Calculated properties

We ran r2SCAN on Ta4Sc5S (space group I4/mmm, No. 139) and found that its G_Hill is 52.71 GPa, its polycrystalline Young's modulus (Hill) is 132.9 GPa, its C11 is 161.7 GPa, its C12 is 75.96 GPa, its C13 is 59.72 GPa and its C33 is 129.1 GPa.
When C19H17Cl2PPd (space group P-1) is calculated with r2SCAN+rVV10, the phosphorus electric field gradient (Vzz) is -3.40 ×10²¹ V/m² and the phosphorus electric field gradient (EFG) asymmetry parameter is 0.19.
When Au2Cu5Rh (space group I4/mmm, No. 139) is calculated with r2SCAN, the ε′(633 nm) is -13 and the dielectric loss factor ε″ at 633 nm wavelength is 20.
We ran r2SCAN on CoFe5 (space group Cmmm, No. 65) and found that its cobalt electric field gradient (Vzz) is 0.92 ×10²¹ V/m², its cobalt electric field gradient (EFG) asymmetry parameter is 0.27, its unsigned quadrupole coupling constant (QCC) of Co is 9.29 MHz and its highest ν_NQR(Co) is 1.98 MHz.
When a Nb vacancy (VNb) in trigonal NbLiO3 is calculated with HSE06 (remark: further charges may be stable), the ε(+3/+2) − Ev is 0.74 eV, the Ec − ε(+3/+2) is 4.38 eV, the ε(+2/0) − Ev is 1.52 eV, the Ec − ε(+2/0) is 3.60 eV, the ε(0/−5) − Ev is 2.50 eV and the Ec − ε(0/−5) is 2.62 eV.
We ran r2SCAN with HSE06 band edges on a N substitutional on Se (NSe) in PtGeSe (space group Pca21, No. 29) (in the growth that favours it most) and found that its formation energy in the 0 charge state with the Fermi level at the valence band maximum is 3.72 eV and its formation energy in the -1 charge state with the Fermi level at the valence band maximum is 4.14 eV.
We ran r2SCAN on Al2InY2 (space group Cmmm, No. 65) and found that its atomic volume is 23 A^3/atom.
When UCoGa5 (space group P4/mmm) is calculated with r2SCAN, the ρλ product along the least favorable axis is 20.6 ×10⁻¹⁶ Ω m².
We ran r2SCAN on mullite-type Al2Ga2Bi2O9 and found that its mean atoms-in-molecules (AIM) basin volume for Bi is 20.2 Å³, its mean atoms-in-molecules (AIM) basin volume for Ga is 6.8 Å³, its mean atoms-in-molecules (AIM) basin volume for Al is 3.6 Å³ and its mean atoms-in-molecules (AIM) basin volume for O is 14.2 Å³.
When VInO4-III is calculated with r2SCAN, the atomic volume is 14 A^3/atom. Experimentally, it has a volume of 13.53 Å³/atom (diffraction).
When PdY8Ge3Te4 (space group R-3m, No. 166) is calculated with r2SCAN+rVV10, the atomic volume is 27 A^3/atom.
We ran PBEsol on Cu2RuCa (space group R3m, No. 160) and found that its enthalpy of formation is 0.2 eV atom⁻¹.